Calculated properties

We ran r²SCAN and HSE06 on alpha-Li₂MnSnS₄ and found that its elastic constant C11 is 64.8 GPa, its elastic constant C12 is 31.2 GPa, its elastic constant C13 is 25.9 GPa, its elastic constant C22 is 56.7 GPa, its elastic constant C23 is 24.7 GPa and its elastic constant C33 is 70.7 GPa.
When mobile holes (h⁺) in Cs₂HgPdCl₆ [I4/mmm, tetragonal] is calculated with r²SCAN+SOC (remark: The undoped crystal's own electrons and holes change the coefficient by 10 μV/K or more up to 10¹⁸ per cm³ at 900 K, and the second set's often at heavier doping and lower temperature too. Those values hang on the gap, and on giving electrons and holes the same relaxation time. r2SCAN usually makes a gap too narrow. HSE06 gives these bands a gap of 2.15 eV), the maximum PF/τ at 300 K is 14 ×10¹⁰ W/(m K² s), the maximum PF/τ at 600 K is 30 ×10¹⁰ W/(m K² s) and the maximum PF/τ at 900 K is 37 ×10¹⁰ W/(m K² s).
We ran DFT-r2SCAN on Ti₅MoZn₂ [I4/mmm, tetragonal] and found that its magnetization is 0.28 T and its DOS spin polarization at E_F is -8 %.
When PdAg₂ [C2/m, monoclinic] is calculated with DFT-r2SCAN, the shear modulus μ is 39.7 GPa, the Young's modulus of elasticity is 108 GPa, the Poisson's ratio ν is 0.36, the volumetric mass density is 10.9 g cm⁻³, the modulus of hydrostatic compression is 127 GPa and the A^U is 1.3.
When iron substituting for gallium complexed with sulfur substituting for oxygen (Fe_Ga–S_O) in monoclinic Ga₂O₃ is calculated with DFT-HSE06 (remark: shallow levels aren't counted), the most negative stable charge state is -1 e.
We ran RPA@r²SCAN on MoAg [Pmma, orthorhombic] and found that its ΔE_f is 0.51 eV/atom.
When EuSnF₇ [P2₁, monoclinic] is calculated with DFT-r2SCAN, the rms vibrational amplitude of europium along a single axis at T = 298 K is 0.077 angstrom, the rms vibrational amplitude of tin along a single axis at T = 298 K is 0.077 angstrom and the rms vibrational amplitude of fluorine along a single axis at T = 298 K is 0.140 angstrom.
When Ti₄InGe₇ [I4̄m2, tetragonal] is calculated with DFT-r2SCAN, the volume is 16.6 Å3/atom.
When Cs₂AgNbS₄ [Fddd, orthorhombic] is calculated with DFT-HSE06, the calculated min. direct gap is 3.28 eV.
We ran DFT-r2SCAN on Zr3GeO8 [I-42m] and found that its volumetric mass density is 5.97 g cm⁻³, its energy above the convex hull of competing phases is 2 meV per atom and its atomisation energy per atom is 6.91 eV/atom.
When Ba₆Zn₂N [P2₁/c, monoclinic] is calculated with DFT-r2SCAN, the total magnetic moment per atom is 0.11 μB/atom.
We ran r²SCAN+rVV10 on Ba₆GaI₅ [C2/m, monoclinic] and found that its worst-axis resistivity scaling figure of merit ρ_0 × λ is 47.3 ×10⁻¹⁶ Ω m².
When ZnGaON [Pmc2₁, orthorhombic] is calculated with DFT-r2SCAN, the elastic constant C11 is 299 GPa, the elastic constant C12 is 121 GPa, the elastic constant C13 is 101 GPa, the elastic constant C22 is 260 GPa, the elastic constant C23 is 111 GPa and the elastic constant C33 is 287 GPa.
We ran PET-MAD-S 1.6 (machine-learned potential) on rhombohedral Al₄C₃ and found that its volume is 11.5 Å3/atom. Experiment gives it a volume of 11.42 Å³/atom (diffraction).
When CaYZn₃ [Cmcm, orthorhombic] is calculated with DFT-r2SCAN, the V_zz(Ca) is -0.39 ×10²¹ V/m², the EFG asymmetry (Ca) is 0.83, the Ca NQCC (absolute value) is 0.387 MHz, the highest nuclear quadrupole resonance frequency of calcium is 0.077 MHz, the V_zz(Y) is -3.92 ×10²¹ V/m² and the EFG asymmetry (Y) is 0.29.
We ran r²SCAN+SOC on SiTe2 [P21/c] (remark: The undoped crystal's own electrons and holes change the coefficient by 10 μV/K or more up to 10¹⁸ per cm³ at 900 K, and the second set's often at heavier doping and lower temperature too. Those values hang on the gap, and on giving electrons and holes the same relaxation time. r2SCAN usually makes a gap too narrow. HSE06 gives these bands a gap of 1.17 eV) and found that its undoped Seebeck coefficient α at 600 K (scattering rate ∝ DOS) is -32 μV K⁻¹ and its undoped Seebeck coefficient α at 900 K (scattering rate ∝ DOS) is -149 μV K⁻¹.
When C14H10Br3N5O4 [P-1] is calculated with r²SCAN+rVV10, the mean Bader effective charge Q_B of C is 0.57 e, the mean Bader effective charge Q_B of H is 0.39 e, the mean Bader effective charge Q_B of O is -1.26 e, the mean Bader effective charge Q_B of N is -1.32 e and the mean Bader effective charge Q_B of Br is -0.07 e.
When Ca₅MgIn₆ [Immm, orthorhombic] is calculated with DFT-r2SCAN, the mean Bader effective charge Q_B of Ca is 1.30 e, the mean Bader effective charge Q_B of Mg is 1.42 e and the mean Bader effective charge Q_B of In is -1.32 e.
When RbB₃O₅ [P2₁2₁2₁, orthorhombic] is calculated with DFT-HSE06, the high-frequency dielectric constant ε_∞ is 2.29, the index of refraction (n) is 1.51, the birefringence δ is 0.089, the R (below E_g) is 0.042 and the optical polarizability is 8.28 Å³ per formula unit.
When K₂Na₂Sb₂F₁₀·3H₂O [Cmcm, orthorhombic] is calculated with r²SCAN shifted to the HSE06 gap, the a-axis refractive index at 589 nm is 1.55, the index of refraction along b at a wavelength of 589 nm is 1.55 and the n_c(589 nm) is 1.51.
We ran r²SCAN+rVV10 on Pb₄SnSe₅ [R3̄m, rhombohedral] and found that its average Bader volume of Pb is 25.7 Å3, its average Bader volume of Sn is 23.8 Å3 and its average Bader volume of Se is 31.8 Å3.
When Sr₂AlNbO₆ [P4/mmm, tetragonal] is calculated with DFT (LDA) (remark: doubtful: it includes the strain energy of another functional's geometry), the ΔE_f is -3.41 eV/atom.
When a-(SnO₂)₀.₉₈(Sb₂O₅)₀.₀₂ is calculated with r²SCAN+rVV10 (remark: a learned potential made the glass; this method failed its lab check; its conductivities tend to be low), the κ_AF at 100 K is 0.439 W m-1 K-1, the κ_AF at 150 K is 0.590 W m-1 K-1, the κ_AF at 200 K is 0.696 W m-1 K-1, the κ_AF at 250 K is 0.771 W m-1 K-1, the κ_AF at 400 K is 0.889 W m-1 K-1 and the κ_AF at 500 K is 0.925 W m-1 K-1.
We ran DFT-r2SCAN on Fe₃Co₄Ga [P4/mmm, tetragonal] and found that its interband part of Im ε(ω) at a photon energy of 3 eV is 19 and its interband part of Im ε(ω) at a photon energy of 5 eV is 5.3.
When a TiC(100) (Fm3̄m)/Cu₂HgSiS₄(010) (Pmn2₁) stack is calculated with r²SCAN+rVV10 (remark: this method failed a lab check: work of separation), the interfacial work of separation is 0.868 J m⁻².
When a neutral niobium vacancy (V_Nb) in palmierite-type Ba₃Nb₂O₈ (niobium-rich environment) is calculated with DFT-r2SCAN, the unrelaxed E_form is 17.79 eV and the change in total magnetization is 1 μB.
When InBAl3N5 [R3m] is calculated with DFT-PBEsol (remark: doubtful), the average high-frequency dielectric constant is 5.521 and the long-wavelength index of refraction (isotropic average) is 2.350.
We ran HSE06+SOC on conduction electrons in SnB₂O₃F₂ [P31m, trigonal] and found that its Seebeck coefficient at 900 K and a carrier concentration of 1e+18 cm⁻³ is -757 μV K⁻¹, its Seebeck coefficient at 900 K and a carrier concentration of 1e+19 cm⁻³ is -558 μV K⁻¹, its Seebeck coefficient at 900 K and a carrier concentration of 1e+20 cm⁻³ is -361 μV K⁻¹ and its Seebeck coefficient at 900 K and a carrier concentration of 1e+21 cm⁻³ is -173 μV K⁻¹.
When Rb₂Ac₂HfS₆ [C2/m, monoclinic] is calculated with r²SCAN+rVV10, the S 3p PDOS per atom integrated over occupied states is 4.8 and the occupied S 3p band center relative to the valence band maximum is -1.24 eV.
We ran r²SCAN+rVV10 on a CaF₂(111) (Fm3̄m)/InSe(0001) (P6₃/mmc) stack and found that its interfacial work of separation is 0.329 J m⁻², its shortest nearest-neighbour distance across the interface is 3.25 angstrom and its interfacial dipole is 0.129 eV.
We ran DFT-r2SCAN on Ag₂GeS₃ [Cmc2₁, orthorhombic] and found that its ΔE_f is -0.30 eV/atom. Experiment gives it a formation enthalpy of -198 kJ/mol (298 K, EMF).
We ran r²SCAN+rVV10 on Ni(111)/CaO(001) (remark: this method failed a lab check: a work of adhesion's change between two substrates) and found that its interfacial work of separation is 0.99 J m⁻², its min(W_sep, 2γ_metal) is 0.99 J m⁻² and its wetting angle is 127 °. Experimentally, Ni on CaO has a work of adhesion of 0.697 J/m² (liquid metal, sessile drop).